Experimental results

Q: What volume of the conventional unit cell has been measured for Ag2HgI4 (I-4, 14 atoms per cell, diffraction)?
A: 504.1 Å³.

Task: give the experimental result for MnPb8(Si2O7)3 (barysilite, R-3c, hexagonal axes, 216 atoms per cell).
Answer: volume of the conventional unit cell 3199 Å³

Task: give the experimental result for AmSi2 (I41/amd, 12 atoms per cell).
Answer: volume of the conventional unit cell 221.4 Å³

Q: What volume of the conventional unit cell has been measured for PH3O4 (P212121, Z = 8, 295 K, diffraction)?
A: 542.3 Å³.

Task: give the experimental result for C6H2NS (P212121, 80 atoms per cell, 100 K, diffraction).
Answer: volume of the conventional unit cell 979 Å³

Q: What volume of the conventional unit cell has been measured for HgBa2Ca2Cu3O8 (P4/mmm, Z = 1)?
A: 233.6 Å³.

Task: give the experimental result for LaCrO3 (Pnma, 20 atoms per cell, powder, X-ray diffraction).
Answer: volume of the conventional unit cell 234.6 Å³

Q: What volume of the conventional unit cell has been measured for Au2Se2O7 (Pba2, 22 atoms per cell, diffraction)?
A: 312 Å³.

Q: What volume of the conventional unit cell has been measured for La(Sb3Ru)4 (Im-3, 34 atoms per cell)?
A: 797.4 Å³.

Task: give the experimental result for BiFeO3 (rhombohedrally distorted perovskite R3c, R3c, hexagonal axes, Z = 6).
Answer: volume of the conventional unit cell 374.8 Å³

Q: What volume of the conventional unit cell has been measured for Mn3P3PbO12 (Imma, 76 atoms per cell, 296 K, diffraction)?
A: 949.5 Å³.

Task: give the experimental result for Cd7P4H2Se2O22 (P21/c, Z = 2, 293 K, diffraction).
Answer: volume of the conventional unit cell 962.1 Å³

Q: What volume of the conventional unit cell has been measured for MoF3 (Pm-3m, Z = 1, diffraction)?
A: 59.25 Å³.

Task: give the experimental result for La2Au5F21 (P41212, Z = 4, diffraction).
Answer: volume of the conventional unit cell 1822 Å³

Task: give the experimental result for KSr4B3O9 (Ama2, 68 atoms per cell, 296 K, diffraction).
Answer: volume of the conventional unit cell 907.4 Å³

Task: give the experimental result for Mg3Al2(SiO4)3 (Ia-3d, Z = 8, 298 K, X-ray powder diffraction at 25 °C).
Answer: volume of the conventional unit cell 1505 Å³

Task: give the experimental result for CaPdAs (Pnma, Z = 16, 295 K, powder XRD).
Answer: volume of the conventional unit cell 1023 Å³

Q: What volume of the conventional unit cell has been measured for Th2Fe17 (R-3m, hexagonal axes, 57 atoms per cell, diffraction)?
A: 795 Å³.

Task: give the experimental result for CaV3O7 (Pnma, 44 atoms per cell, 287 K, diffraction).
Answer: volume of the conventional unit cell 573.1 Å³

Q: What volume of the conventional unit cell has been measured for PrNiC2 (orthorhombic CeNiC2-type, Amm2, 8 atoms per cell, 300 K, Amm2 setting, powder XRD)?
A: 106.7 Å³.

Task: give the experimental result for Zn3As2 (D5_9 type, P42/nmc, 40 atoms per cell).
Answer: volume of the conventional unit cell 819.4 Å³

Task: give the experimental result for CuAl2O4 (Fd-3m, 56 atoms per cell, powder X-ray diffraction).
Answer: volume of the conventional unit cell 527.9 Å³

Task: give the experimental result for HgTl2SnSe4 (tetragonal, I-42m, Z = 2).
Answer: volume of the conventional unit cell 445.1 Å³

Task: give the experimental result for EuNi10P6 (Pnma, 68 atoms per cell, diffraction).
Answer: volume of the conventional unit cell 899.6 Å³